Simulation summary

compound  space group  case  method  remark  result  experiment
cubic AlAs(110) grown on rhombohedral AlF3(10-14)  -  -  r2SCAN+rVV10  -  work of separation 0.91 J/m²; shortest distance across 1.80 Å; interface dipole -1.38 eV  -
I4/mmm Sr4P2O(001) on I-42d CuBSe2(101)  -  -  r2SCAN+rVV10 with HSE06 band edges  -  valence offset (film less substrate) 0.58 eV; conduction offset (film less substrate) 0.14 eV  -
EuRuB  #129  -  r2SCAN+rVV10  -  wavelength (dip in reflectance) 610 nm; reflectance (dip in reflectance) 29 %  -
Cu3SbSe4  I-42m  -1.5% biaxial strain in the (110) plane  DFT-PBEsol  -  volume 21.9 Å³ per atom  unstrained Cu3SbSe4 (I-42m): volume 22.59 Å³/atom (diffraction)
Y3Pt4In4  #71  -  DFT-r2SCAN  -  shear modulus 29.9 GPa; Young's modulus 82.3 GPa; Poisson ratio 0.38; density 10.5 g/cm³; hydrostatic bulk modulus 111 GPa; universal anisotropy index 1.1  -
Cu7Si  #225  -  DFT-r2SCAN  -  states at the Fermi level 0.23 per eV per atom  -
KMgPO4  P21/c  -  DFT-r2SCAN  -  energy above hull 0.0 meV/atom; cohesive energy 5.19 eV/atom; density 2.55 g/cm³  -
Ag2CuSb  #123  -  DFT-r2SCAN  -  field gradient Vzz (Ag) -1.35 ×10²¹ V/m²; field gradient's asymmetry (Ag) 0.21; field gradient Vzz (Cu) -0.61 ×10²¹ V/m²; field gradient's asymmetry (Cu) 0.00; quadrupole coupling size (Cu) 3.27 MHz; highest NQR line (Cu) 1.63 MHz  -
PbMoSe4  #2  -  DFT-PBEsol  without LO-TO splitting  highest zone-center phonon 317 cm⁻¹  -
CoCu3Au4In4  #10  -  vdW-DF-cx  doubtful: it includes the strain energy of another functional's geometry  energy of mixing from CuAuIn and CoAuIn in the Imma structure -14.37 meV/atom  -
Hf3PtS2Se6  P2/m  +1% uniaxial strain along [010]  rev-vdW-DF2  -  energy relative to the unstrained cell 0.870 meV/atom; uniaxial stress, positive in tension 1.237 GPa  -
NaCoMnSe3  #11  -  r2SCAN shifted to the HSE06 gap  -  refractive index at long wavelengths 3.11; electronic permittivity 9.67; refractive index at 589 nm 2.85; birefringence at long wavelengths 0.824; birefringence at 589 nm 0.523; onset of direct absorption at 1 per μm 1.09 eV  -
CaCrO4  I41/amd  Mn on Ca's site, in the growth that favours it most  r2SCAN with HSE06 band edges  -  formation energy with Fermi level at valence band top (charge +1) -0.39 eV; formation energy with Fermi level at valence band top (charge 0) 1.44 eV  -
ZnCd2Al3Bi3Te3  #8  -  DFT-HSE06  -  electron effective mass 0.04 electron masses  -
Cu2HgGeSTe3  Cm  -  DFT-r2SCAN  -  density of states within about 0.2 eV of the Fermi level 0.042 states/eV per atom  -
BaCrF7  P21/c  -  DFT-r2SCAN  the magnetic order is undecided  largest atomic moment 0.84 μB; magnetisation 0.08 T; lead of parallel spins over the best other order 0.0 meV per magnetic atom  -